First-principles data

Task: estimate the DFT (PBEsol) result for indium(I) iodide (InI) (Cmcm).
Answer: lowest zone-centre optic mode frequency (negative when imaginary) 22.64 cm-1, coefficient of linear expansion at 300 K averaged over the three principal axes 40.15 ppm/°C, thermodynamic Grüneisen parameter γ$_{th}$ at 300 K 2.127, molar heat capacity at constant pressure and 300 K 53.34 J/(mol K) and entropy at 298.15 K 117.18 J/(mol K)
In the lab, it shows a linear thermal expansion coefficient of 17 10⁻⁶/K (along a, 295 K, room-temperature value quoted from Sidorov et al.), a heat capacity of 51.9 J/(mol K) (298 K) and a standard entropy of 130 J/(mol K) (298 K).

Task: estimate the PET-OMAD-S (machine-learned potential) result for In$_{2}$AlAs$_{3}$ (P3m1).
Answer: lowest zone-centre optic mode frequency (negative when imaginary) 38.00 cm-1, coefficient of linear expansion at 300 K averaged over the three principal axes 5.805 ppm/°C, α$_{⊥c}$(300 K) 7.276 ppm/°C, CTE ∥ c at 300 K 2.861 ppm/°C, thermodynamic Grüneisen parameter γ$_{th}$ at 300 K 0.677 and molar heat capacity at constant pressure and 300 K 140.52 J/(mol K)

Q: What does DFT (PBEsol) give for tungsten diarsenide (WAs$_{2}$) (C2/m)?
A: The lowest zone-centre optic mode frequency (negative when imaginary) is 117.6 cm-1, the coefficient of linear expansion at 300 K averaged over the three principal axes is 7.644 ppm/°C, the thermodynamic Grüneisen parameter γ$_{th}$ at 300 K is 1.597, the molar heat capacity at constant pressure and 300 K is 71.64 J/(mol K) and the entropy at 298.15 K is 94.53 J/(mol K).

Task: estimate the PET-OMAD-S (machine-learned potential) result for SrPb (Cmcm).
Answer: lowest zone-centre optic mode frequency (negative when imaginary) 35.54 cm-1, coefficient of linear expansion at 300 K averaged over the three principal axes 21.75 ppm/°C, thermodynamic Grüneisen parameter γ$_{th}$ at 300 K 1.529, molar heat capacity at constant pressure and 300 K 50.76 J/(mol K) and entropy at 298.15 K 105.40 J/(mol K)

Q: What does DFT (PBEsol) give for Li$_{2}$PdGa (F$\bar{4}$3m)?
A: The lowest zone-centre optic mode frequency (negative when imaginary) is 158.9 cm-1, the coefficient of linear expansion at 300 K averaged over the three principal axes is 18.32 ppm/°C, the thermodynamic Grüneisen parameter γ$_{th}$ at 300 K is 1.557, the molar heat capacity at constant pressure and 300 K is 90.72 J/(mol K) and the entropy at 298.15 K is 112.16 J/(mol K).

Q: What does PET-OMAD-S (machine-learned potential) give for SrPd (Cmcm)?
A: The lowest zone-centre optic mode frequency (negative when imaginary) is 81.68 cm-1, the coefficient of linear expansion at 300 K averaged over the three principal axes is 14.89 ppm/°C, the thermodynamic Grüneisen parameter γ$_{th}$ at 300 K is 1.196, the molar heat capacity at constant pressure and 300 K is 49.70 J/(mol K) and the entropy at 298.15 K is 91.52 J/(mol K).

Task: estimate the DFT (PBEsol) result for tetragonal strontium molybdate (SrMoO4).
Answer: lowest zone-centre optic mode frequency (negative when imaginary) 90.17 cm-1, coefficient of linear expansion at 300 K averaged over the three principal axes 12.56 ppm/°C, thermodynamic Grüneisen parameter γ$_{th}$ at 300 K 1.219, molar heat capacity at constant pressure and 300 K 116.70 J/(mol K) and entropy at 298.15 K 136.08 J/(mol K)
Measurements on SrMoO4 (I41/a) find a linear thermal expansion coefficient of 11.5 10⁻⁶/K (powder, 298 to 1273 K, high-temperature X-ray diffraction), a Grüneisen parameter of 0.995 (298 K, Hill average from single-crystal elastic constants, ultrasonic pulse), a heat capacity of 27.982 cal/(mol K) (298 K) and a standard entropy of 128.9 J/(mol K) (tetragonal, 298 K).

Task: estimate the PET-OMAD-S (machine-learned potential) result for L12 Pd$_{3}$Ti.
Answer: lowest zone-centre optic mode frequency (negative when imaginary) 139.4 cm-1, coefficient of linear expansion at 300 K averaged over the three principal axes 12.44 ppm/°C, thermodynamic Grüneisen parameter γ$_{th}$ at 300 K 2.585, molar heat capacity at constant pressure and 300 K 97.60 J/(mol K) and entropy at 298.15 K 134.36 J/(mol K)

Q: What does DFT (PBEsol) give for NiAl$_{2}$ (P$\bar{3}$m1)?
A: The lowest zone-centre optic mode frequency (negative when imaginary) is 171.0 cm-1, the coefficient of linear expansion at 300 K averaged over the three principal axes is 13.65 ppm/°C, the α$_{⊥c}$(300 K) is 16.29 ppm/°C, the CTE ∥ c at 300 K is 8.357 ppm/°C, the thermodynamic Grüneisen parameter γ$_{th}$ at 300 K is 1.774 and the molar heat capacity at constant pressure and 300 K is 69.15 J/(mol K).

Task: estimate the PET-OMAD-S (machine-learned potential) result for In$_{3}$BSb$_{4}$ (P$\bar{4}$3m).
Answer: lowest zone-centre optic mode frequency (negative when imaginary) 43.73 cm-1, coefficient of linear expansion at 300 K averaged over the three principal axes 6.792 ppm/°C, thermodynamic Grüneisen parameter γ$_{th}$ at 300 K 0.804, molar heat capacity at constant pressure and 300 K 187.52 J/(mol K) and entropy at 298.15 K 315.04 J/(mol K)

Q: What does PET-OMAD-S (machine-learned potential) give for TiSiC2 (P-4m2)?
A: The lowest zone-centre optic mode frequency (negative when imaginary) is 250.8 cm-1, the coefficient of linear expansion at 300 K averaged over the three principal axes is 1.977 ppm/°C, the thermodynamic Grüneisen parameter γ$_{th}$ at 300 K is 0.465, the molar heat capacity at constant pressure and 300 K is 65.88 J/(mol K) and the entropy at 298.15 K is 53.16 J/(mol K).

Q: What does PET-OMAD-S (machine-learned potential) give for molybdenum phosphide (MoP) (P$\bar{6}$m2) (external pressure of 6 GPa)?
A: The lowest zone-centre optic mode frequency (negative when imaginary) is 415.7 cm-1, the coefficient of linear expansion at 300 K averaged over the three principal axes is 5.760 ppm/°C, the α$_{⊥c}$(300 K) is 7.570 ppm/°C, the CTE ∥ c at 300 K is 2.140 ppm/°C, the thermodynamic Grüneisen parameter γ$_{th}$ at 300 K is 1.642 and the molar heat capacity at constant pressure and 300 K is 42.00 J/(mol K).

Task: estimate the PET-OMAD-S (machine-learned potential) result for CdZn2Se3 (I-4m2).
Answer: lowest zone-centre optic mode frequency (negative when imaginary) 48.31 cm-1, coefficient of linear expansion at 300 K averaged over the three principal axes 7.517 ppm/°C, thermodynamic Grüneisen parameter γ$_{th}$ at 300 K 0.795, molar heat capacity at constant pressure and 300 K 143.70 J/(mol K) and entropy at 298.15 K 232.62 J/(mol K)

Task: estimate the PET-OMAD-S (machine-learned potential) result for MgNi2Sn (Fm-3m).
Answer: lowest zone-centre optic mode frequency (negative when imaginary) 120.1 cm-1, coefficient of linear expansion at 300 K averaged over the three principal axes 16.27 ppm/°C, thermodynamic Grüneisen parameter γ$_{th}$ at 300 K 2.140, molar heat capacity at constant pressure and 300 K 96.52 J/(mol K) and entropy at 298.15 K 134.36 J/(mol K)

Q: What does PET-OMAD-S (machine-learned potential) give for VZn$_{3}$ (Pm$\bar{3}$m)?
A: The lowest zone-centre optic mode frequency (negative when imaginary) is 155.9 cm-1, the coefficient of linear expansion at 300 K averaged over the three principal axes is 10.94 ppm/°C, the thermodynamic Grüneisen parameter γ$_{th}$ at 300 K is 1.485, the molar heat capacity at constant pressure and 300 K is 94.80 J/(mol K) and the entropy at 298.15 K is 123.64 J/(mol K).

Task: estimate the DFT (PBEsol) result for Li$_{2}$AuGa (F$\bar{4}$3m).
Answer: lowest zone-centre optic mode frequency (negative when imaginary) 133.8 cm-1, coefficient of linear expansion at 300 K averaged over the three principal axes 21.21 ppm/°C, thermodynamic Grüneisen parameter γ$_{th}$ at 300 K 1.729, molar heat capacity at constant pressure and 300 K 92.60 J/(mol K) and entropy at 298.15 K 124.48 J/(mol K)

Task: estimate the DFT (PBEsol) result for BAlPSb (P3m1).
Answer: lowest zone-centre optic mode frequency (negative when imaginary) 83.97 cm-1, coefficient of linear expansion at 300 K averaged over the three principal axes 3.626 ppm/°C, α$_{⊥c}$(300 K) 3.954 ppm/°C, CTE ∥ c at 300 K 2.972 ppm/°C, thermodynamic Grüneisen parameter γ$_{th}$ at 300 K 0.583 and molar heat capacity at constant pressure and 300 K 79.16 J/(mol K)

Q: What does DFT (PBEsol) give for GaInBP$_{3}$ (P3m1)?
A: The lowest zone-centre optic mode frequency (negative when imaginary) is 56.13 cm-1, the coefficient of linear expansion at 300 K averaged over the three principal axes is 5.817 ppm/°C, the α$_{⊥c}$(300 K) is 7.966 ppm/°C, the CTE ∥ c at 300 K is 1.519 ppm/°C, the thermodynamic Grüneisen parameter γ$_{th}$ at 300 K is 0.811 and the molar heat capacity at constant pressure and 300 K is 126.06 J/(mol K).

Task: estimate the PET-OMAD-S (machine-learned potential) result for Hf4CN3 (Pm-3m).
Answer: lowest zone-centre optic mode frequency (negative when imaginary) 147.0 cm-1, coefficient of linear expansion at 300 K averaged over the three principal axes 6.156 ppm/°C, thermodynamic Grüneisen parameter γ$_{th}$ at 300 K 1.730, molar heat capacity at constant pressure and 300 K 156.32 J/(mol K) and entropy at 298.15 K 170.56 J/(mol K)

Task: estimate the DFT (PBEsol) result for Heusler HfNi$_{2}$Al.
Answer: lowest zone-centre optic mode frequency (negative when imaginary) 116.3 cm-1, coefficient of linear expansion at 300 K averaged over the three principal axes 10.48 ppm/°C, thermodynamic Grüneisen parameter γ$_{th}$ at 300 K 1.890, molar heat capacity at constant pressure and 300 K 96.88 J/(mol K) and entropy at 298.15 K 133.36 J/(mol K)

Q: What does PET-OMAD-S (machine-learned potential) give for In$_{2}$AlSb$_{3}$ (Imm2)?
A: The lowest zone-centre optic mode frequency (negative when imaginary) is 44.65 cm-1, the coefficient of linear expansion at 300 K averaged over the three principal axes is 6.206 ppm/°C, the thermodynamic Grüneisen parameter γ$_{th}$ at 300 K is 0.693, the molar heat capacity at constant pressure and 300 K is 143.04 J/(mol K) and the entropy at 298.15 K is 243.78 J/(mol K).

Q: What does DFT (PBEsol) give for Heusler ZrNi2In (Fm-3m)?
A: The lowest zone-centre optic mode frequency (negative when imaginary) is 106.6 cm-1, the coefficient of linear expansion at 300 K averaged over the three principal axes is 11.84 ppm/°C, the thermodynamic Grüneisen parameter γ$_{th}$ at 300 K is 2.080, the molar heat capacity at constant pressure and 300 K is 99.80 J/(mol K) and the entropy at 298.15 K is 146.68 J/(mol K).

Task: estimate the PET-OMAD-S (machine-learned potential) result for Pb$_{3}$CdS$_{4}$ (R$\bar{3}$m).
Answer: lowest zone-centre optic mode frequency (negative when imaginary) 39.70 cm-1, coefficient of linear expansion at 300 K averaged over the three principal axes 21.02 ppm/°C, thermodynamic Grüneisen parameter γ$_{th}$ at 300 K 2.244, molar heat capacity at constant pressure and 300 K 201.28 J/(mol K) and entropy at 298.15 K 350.16 J/(mol K)

Q: What does PET-OMAD-S (machine-learned potential) give for rhombohedral lanthanum oxyfluoride (LaOF)?
A: The lowest zone-centre optic mode frequency (negative when imaginary) is 111.2 cm-1, the coefficient of linear expansion at 300 K averaged over the three principal axes is 12.54 ppm/°C, the thermodynamic Grüneisen parameter γ$_{th}$ at 300 K is 1.842, the molar heat capacity at constant pressure and 300 K is 67.11 J/(mol K) and the entropy at 298.15 K is 75.84 J/(mol K).

Q: What does PET-OMAD-S (machine-learned potential) give for tetragonal silver gallium sulfide (AgGaS2)?
A: The lowest zone-centre optic mode frequency (negative when imaginary) is 35.63 cm-1, the coefficient of linear expansion at 300 K averaged over the three principal axes is 6.226 ppm/°C, the thermodynamic Grüneisen parameter γ$_{th}$ at 300 K is 0.707, the molar heat capacity at constant pressure and 300 K is 91.40 J/(mol K) and the entropy at 298.15 K is 137.16 J/(mol K).
Experiment gives it a linear thermal expansion coefficient of 3.33 10⁻⁶/K (chalcopyrite, 301 K, average over axes, X-ray powder diffraction), a heat capacity of 97.6 J/(mol K) (292 K) and a standard entropy of 145.1 J/(mol K) (298 K, EMF).

Task: estimate the DFT (PBEsol) result for CaGa (Cmcm).
Answer: lowest zone-centre optic mode frequency (negative when imaginary) 110.2 cm-1, coefficient of linear expansion at 300 K averaged over the three principal axes 14.75 ppm/°C, thermodynamic Grüneisen parameter γ$_{th}$ at 300 K 1.039, molar heat capacity at constant pressure and 300 K 49.32 J/(mol K) and entropy at 298.15 K 77.86 J/(mol K)

Task: estimate the DFT (PBEsol) result for K2PtBr4 (P4/mmm).
Answer: lowest zone-centre optic mode frequency (negative when imaginary) 47.73 cm-1, coefficient of linear expansion at 300 K averaged over the three principal axes 46.70 ppm/°C, α$_{⊥c}$(300 K) 31.15 ppm/°C, CTE ∥ c at 300 K 77.82 ppm/°C, thermodynamic Grüneisen parameter γ$_{th}$ at 300 K 1.403 and molar heat capacity at constant pressure and 300 K 179.76 J/(mol K)

Q: What does DFT (PBEsol) give for Cs2HgO2 (I4/mmm)?
A: The lowest zone-centre optic mode frequency (negative when imaginary) is 47.34 cm-1, the coefficient of linear expansion at 300 K averaged over the three principal axes is 30.66 ppm/°C, the α$_{⊥c}$(300 K) is 45.30 ppm/°C, the thermodynamic Grüneisen parameter γ$_{th}$ at 300 K is 1.543, the molar heat capacity at constant pressure and 300 K is 118.95 J/(mol K) and the entropy at 298.15 K is 220.55 J/(mol K).

Task: estimate the PET-OMAD-S (machine-learned potential) result for half-Heusler NbCoSb (F$\bar{4}$3m).
Answer: lowest zone-centre optic mode frequency (negative when imaginary) 192.3 cm-1, coefficient of linear expansion at 300 K averaged over the three principal axes 11.57 ppm/°C, thermodynamic Grüneisen parameter γ$_{th}$ at 300 K 2.336, molar heat capacity at constant pressure and 300 K 72.72 J/(mol K) and entropy at 298.15 K 103.47 J/(mol K)

Task: estimate the DFT (PBEsol) result for L12 LaSn3 (Pm-3m).
Answer: lowest zone-centre optic mode frequency (negative when imaginary) 59.99 cm-1, coefficient of linear expansion at 300 K averaged over the three principal axes 16.88 ppm/°C, thermodynamic Grüneisen parameter γ$_{th}$ at 300 K 2.063, molar heat capacity at constant pressure and 300 K 102.84 J/(mol K) and entropy at 298.15 K 190.92 J/(mol K)
Experimentally, it has a linear thermal expansion coefficient of 18.8 10⁻⁶/K (293 K).

Q: What does PET-OMAD-S (machine-learned potential) give for omeiite (OsAs$_{2}$) (Pnnm)?
A: The lowest zone-centre optic mode frequency (negative when imaginary) is 115.9 cm-1, the coefficient of linear expansion at 300 K averaged over the three principal axes is 7.565 ppm/°C, the thermodynamic Grüneisen parameter γ$_{th}$ at 300 K is 1.554, the molar heat capacity at constant pressure and 300 K is 70.08 J/(mol K) and the entropy at 298.15 K is 88.65 J/(mol K).

Q: What does DFT (PBEsol) give for monoclinic zirconia (ZrO2) (P2$_{1}$/c) (external pressure of 6 GPa)?
A: The lowest zone-centre optic mode frequency (negative when imaginary) is 164.6 cm-1, the coefficient of linear expansion at 300 K averaged over the three principal axes is 4.957 ppm/°C, the thermodynamic Grüneisen parameter γ$_{th}$ at 300 K is 0.791, the molar heat capacity at constant pressure and 300 K is 55.71 J/(mol K) and the entropy at 298.15 K is 48.24 J/(mol K).
When ZrO2 (baddeleyite, P21/c) at ambient pressure is measured, the heat capacity is 56.1 J/(mol K) (298 K). When ZrO2 (monoclinic (baddeleyite), P21/c) at ambient pressure is measured, the linear thermal expansion coefficient is 8 10⁻⁶/K (293 to 1353 K). When ZrO2 (α, P21/c) at ambient pressure is measured, the standard entropy is 50.36 J/(mol K) (298 K).